Calculated properties

Crystal & Space group & System & Method & Remark & Result & experimental value \\
\hline
rorisite (CaFCl) & P4/nmm & - & r²SCAN0 & - & calculated minimum direct band gap 8.373 eV & - \\
Ta-Hg-Pb-Bi compound TaHgPbBi & P4/nmm & - & r2SCAN meta-GGA & - & decomposition energy ΔEd (compound minus competing phases) 78 meV per atom; electronic DOS g(EF) 0.60 per eV per atom & - \\
Mn2SiO4 & I-42m & - & r2SCAN meta-GGA & - & mass per unit volume 3.57 g/cm^3; E_coh 5.61 eV per atom & Mn2SiO4 (tephroite, Pnma): density 4.044 g/cm³ \\
Cr3(BO3)2 & P2/m & - & r²SCAN+U & - & mass per unit volume 3.39 g/cm^3; decomposition energy ΔEd (compound minus competing phases) 154 meV per atom & - \\
mercury selenide HgSe & Pnma & - & r²SCAN+D4 & - & cell volume per atom 27.7 Å^3/atom & HgSe (F-43m): volume 28.15 Å³/atom (diffraction) \\
K2CaBeF6 & Fm-3m & - & r2SCAN meta-GGA & - & static relative permittivity 10.4 & - \\
cadmium cobalt oxide CdCo2O3 & C2/m & - & PET-OMat-S (machine-learned potential) & doubtful & GH 56.97 GPa; VRH-averaged elastic modulus E 151.2 GPa; Poisson's ratio (Voigt–Reuss–Hill average) 0.327; polycrystalline longitudinal sound velocity 5.645 km/s; transverse elastic wave velocity in the polycrystal 2.861 km/s; θD^el 428.5 K & - \\
L12 Pd3Ti & - & on the lattice of TiZn3 & DFT (PBEsol) & - & average nearest-neighbor distance 2.726 angstrom; avg. NN distance at the Pd site (12 neighbors) 2.726 angstrom & - \\
CdBiO2Cl & Amm2 & - & r²SCAN+rVV10 & - & net magnetization 0.00 μ_B/atom & - \\
thallium aluminum fluoride TlAlF4 & C2/c & - & DFT (PBEsol) & - & mass per unit volume 6.24 g/cm^3 & TlAlF4 (phase not stated): density 6.1 g/cm³ \\
zirconium titanium oxide Zr2TiO3 & P-62m & - & r²SCAN+U & - & bulk modulus B 211 GPa & - \\
ruthenium tungsten molybdenum carbide RuW2MoC4 & Pmm2 & - & DFT (PBE) & - & formation energy per atom -0.01 eV per atom & - \\
potassium lithium aluminum hydride K2LiAlH6 & P-3m1 & - & r2SCAN meta-GGA & - & mass per unit volume 1.48 g/cm^3; decomposition energy ΔEd (compound minus competing phases) 14 meV per atom; E_coh 2.44 eV per atom & K2LiAlH6 (R-3m): density 1.571 g/cm³ \\
cubic MgKCl3 & - & - & DFT (PBE) & - & lowest zone-centre optic mode frequency (negative when imaginary) 54.95 cm⁻¹ & - \\
Ta-Ga-Sn compound Ta6GaSn & Pm-3 & - & r2SCAN meta-GGA & - & calculated band gap 0.00 eV & - \\
tantalum niobium osmium silicide TaNb4OsSi2 & I4/mcm & - & DFT (PBE) & - & mass per unit volume 9.97 g/cm^3; decomposition energy ΔEd (compound minus competing phases) 139 meV per atom; E_coh 7.12 eV per atom; electronic DOS g(EF) 0.77 per eV per atom & - \\
cesium scandium chloride CsScCl3 & P63/mmc & - & mBJ & - & band gap calculated with the modified Becke–Johnson potential 0.85 eV & - \\
MoSi3C4 & P3m1 & - & DFT-LDA & - & density of electronic states g(E) within roughly 0.2 eV on either side of the Fermi level 0.167 states/eV per atom & - \\
Mo3LiSe3Br & P-1 & no spin & r2SCAN meta-GGA & - & cell volume per atom 20.6 Å^3/atom & - \\
iron cobalt boride FeCoB2 & Pmc21 & - & SCAN & - & density of electronic states g(E) within roughly 0.2 eV on either side of the Fermi level 0.309 states/eV per atom; near-EF spin polarization -47.48 %; largest atomic spin magnetic moment 1.516 μ_B & - \\
In3GaSe3S & Pm & sheet, 3 layers & PET-OMat-S+D3(BJ) (machine-learned potential) & - & cleavage energy 0.32 J m-2 & - \\
zinc telluride ZnTe & - & at 1.5 GPa & GLLB-SC & - & orientationally averaged effective hole mass (harmonic average) 0.217 m0 & ZnTe (F-43m) at ambient pressure: hole mass 0.6 m_e (300 K) \\
B2 AlIr & Pm-3m & -1.5% biaxial strain in the (001) plane & optB86b-vdW & doubtful & ⟨vF⟩ 3.835 10⁵ m/s & - \\
sodium lithium titanium oxide NaLi3TiO4 & I222 & - & r²SCANh & - & calculated band gap 6.28 eV & - \\
GaSrGeH & P3m1 & - & DFT (PBE) & - & effective mass of electrons 0.03 m0 & - \\
rock-salt NaCl & Fm-3m & at 6 GPa & PBE+D3(BJ) & - & effective mass of electrons 0.38 m0 & - \\
PdLi3HF2 & R3m & - & r2SCAN meta-GGA & - & resistivity ρ at 300 K 39.5 μΩ·cm & - \\
B3N2As & I-4m2 & -3% uniaxial strain along [100], other dimensions held & DFT (PBE) & - & calculated minimum direct band gap 0.505 eV & - \\
potassium strontium gallium telluride KSr2GaTe4 & I-42m & - & HSE06 hybrid DFT & - & formation energy per atom -1.29 eV per atom & - \\
thorium osmium iridium silicide ThOsIrSi2 & P4/nmm & - & r2SCAN meta-GGA & - & modulus of rigidity 75 GPa; modulus of elasticity in tension 200 GPa & - \\
niobium nickel sulfide Nb2Ni3S8 & Pbam & - & r2SCAN meta-GGA & - & formation energy per atom -0.86 eV per atom & - \\
LiSr2AgSb2 & P-6m2 & - & r²SCAN+rVV10 & - & hole effective mass in the heaviest direction 0.737 m0; energy separation between the highest and second-highest valence bands at the VBM k-point 0.00 eV; limited DOS effective mass of electrons 1.09 m0 & - \\